Q: What does r2SCAN meta-GGA give for Al3NiY (Pnma, orthorhombic)?
A: The elastic modulus c44 is 89.7 GPa, the elastic modulus c55 is 47.0 GPa and the elastic modulus c66 is 73.7 GPa.

Q: What does GW (G0W0@r2SCAN) give for FeCaF6 (P-1, triclinic)?
A: The separation of the spin-resolved valence band edges Ev↑ and Ev↓ is 1.66 eV, the magnitude of the conduction-band-edge exchange splitting is 0.96 eV, the quasiparticle renormalization factor Z at the VBM is 0.75 and the quasiparticle renormalization factor Z at the CBM is 0.71.

Task: estimate the HSEsol result for Zn3CdSeS3 (R3m, rhombohedral).
Answer: net spin moment 0.00 Bohr magnetons per atom

Task: estimate the r2SCAN+rVV10 result for Fm-3m TiN(100) on P-4m2 CdZnTe2(001) [zincblende (100)], fit 3 (remark: this method failed a lab check: work of separation).
Answer: interfacial work of separation 0.576 J/m2

Task: estimate the r2SCAN meta-GGA result for Rh2Ca2Sb (C2/c, monoclinic).
Answer: elastic modulus c44 29.1 GPa, elastic modulus c55 38.9 GPa, elastic modulus c66 42.1 GPa, elastic modulus c15 -15.5 GPa, elastic modulus c25 3.9 GPa and elastic modulus c35 -14.0 GPa

Task: estimate the r2SCAN+SOC result for hole-type charge carriers in As2Se2S (R3m, rhombohedral) (remark: The undoped crystal's own electrons and holes change the coefficient by 10 μV/K or more up to 10¹⁸ per cm³ at 600 K and up to 10¹⁹ at 900 K, and the second set's often at heavier doping and lower temperature too. Those values hang on the gap, and on giving electrons and holes the same relaxation time. r2SCAN usually makes a gap too narrow. HSE06 gives these bands a gap of 0.97 eV).
Answer: (PF/τ)_max (300 K) 28 ×10¹⁰ W/(m K² s), (PF/τ)_max (600 K) 61 ×10¹⁰ W/(m K² s) and (PF/τ)_max (900 K) 87 ×10¹⁰ W/(m K² s)

Q: What does r2SCAN+rVV10 give for amorphous Ge22As19Se31Te28 (remark: a learned potential made the glass)?
A: The harmonic specific heat at 100 K is 0.199 J/g·K, the harmonic specific heat at 150 K is 0.233 J/g·K, the harmonic specific heat at 200 K is 0.250 J/g·K, the harmonic specific heat at 250 K is 0.258 J/g·K, the harmonic specific heat at 300 K is 0.263 J/g·K and the harmonic specific heat at 400 K is 0.269 J/g·K.

Experiment gives KRuO4 (I41/a) an ordered moment of 0.57 μB (for Ru, estimated from a single weak magnetic reflection, at 3.5 K, by neutron diffraction, on a powder).
Q: What does r2SCAN meta-GGA give for potassium perruthenate (I41/a, tetragonal)?
A: The largest sphere-integrated spin magnetic moment is 0.37 Bohr magnetons.

Task: estimate the r2SCAN meta-GGA result for Ti11O18 (P1, triclinic) (wavelength: 633, thickness: 10).
Answer: reflectance difference between polarizations at 633 nm 10 points

In experiments on AgGaS2 (I-42d), the refractive index is 2.5577 (single crystal, at 625 nm, in the basal plane, 293 K) and the refractive index is 2.3012 (at 10000 nm, along c).
Task: estimate the r2SCAN shifted to the HSE06 gap result for tetragonal silver gallium sulfide.
Answer: refractive index perpendicular to the c axis at 589 nm 2.61 and refractive index along the c axis at 589 nm 2.58

Q: What does r2SCAN meta-GGA give for OsAcNaO6 (P312, trigonal)?
A: The me* is 1.20 m_e.

Task: estimate the r2SCAN+U+rVV10 result for MnCaK2I6 (R-3, rhombohedral).
Answer: energy above the hull (EAH) 51 meV atom⁻¹, ρ 3.91 g cm⁻³ and SOC-corrected formation energy -1.425 eV atom⁻¹

Q: What does r2SCAN meta-GGA give for Hf6AuGa (Pm-3)?
A: The volume is 20.1 Å³/atom.

Task: estimate the r2SCAN meta-GGA result for Bi2Pd3As2 (P21/c, monoclinic).
Answer: Pd 4d partial density of states at the Fermi level per eV per Pd atom 0.29, Bi 6s partial density of states at the Fermi level per eV per Bi atom 0.046, Bi 6p partial density of states at the Fermi level per eV per Bi atom 0.48, As 4s partial density of states at the Fermi level per eV per As atom 0.061 and As 4p partial density of states at the Fermi level per eV per As atom 0.63

Task: estimate the HSE06 hybrid DFT result for the (001) facet of wolframite indium niobate (10.3 Å thin film).
Answer: surface electron affinity (EA) 3.58 eV

Q: What does HSE06 hybrid DFT give for the (110) facet of columbite magnesium niobate (O termination above O and MgNb, from the bulk band edges)?
A: The surface electron affinity (EA) is 3.01 eV.

Q: What does r2SCAN meta-GGA give for Ag4BiF10 (I4/m)?
A: The net spin moment is 0.20 Bohr magnetons per atom.

Task: estimate the HSE06 hybrid DFT result for ScAsSe2S (P21/m, monoclinic).
Answer: n-type Fermi surface complexity factor Nv*K* from HSE06 4, smallest principal electron effective mass (HSE06) 0.21 m_e, minimum same-k energy spacing from the lowest conduction band to the next near the conduction band minimum in HSE06 0.54 eV, assured electron complexity factor (HSE06) 4, assured HSE06 electron DOS effective mass 1.23 m_e and min[E_CB2(k) − E_CB1(k)] for k near the CBM (HSE06, up to 5 eV) 0.54 eV

Task: estimate the r2SCAN+U result for CrMn2O4 (C2/c, monoclinic).
Answer: Mn 3d orbital occupancy per atom 5.0, occupied Mn 3d band centre relative to the VBM -3.23 eV, Cr 3d orbital occupancy per atom 4.1, occupied Cr 3d band centre relative to the VBM -2.61 eV, O 2p orbital occupancy per atom 5.1 and occupied O 2p band centre relative to the VBM -4.08 eV

Task: estimate the r2SCAN with HSE06 band edges result for interstitial O in antimony trioxide (Pccn, orthorhombic) (under the most favorable growth conditions for the defect) (remark: further charges may be stable).
Answer: defect formation energy at mid-gap 1.17 eV

Q: What does r2SCAN+rVV10 give for CuFr4Sb2Cl12 (C2/m, monoclinic)?
A: The N(EF) including spin-orbit coupling is 0.11 per eV per atom.

Q: What does DFT (PBEsol) give for a Hg substitutional on Al in AlBaBO3F2 (P-62c, hexagonal) (substitution level 1/6)?
A: The total magnetic moment per cell is 1 Bohr magnetons and the maximum atom-resolved spin moment is 0.123 Bohr magnetons.

Task: estimate the DFT (PBEsol) result for AlGaN2 (R-3m).
Answer: total energy with respect to the P-3m1-ordered phase 6.707 meV atom⁻¹

Measurements on unstrained CsPbCl3 (Pm-3m) find a volume of 35.22 Å³/atom (diffraction).
Q: What does DFT-LDA give for cubic cesium lead chloride (under uniaxial strain of +3% in the [110] direction)?
A: The volume is 33.5 Å³/atom.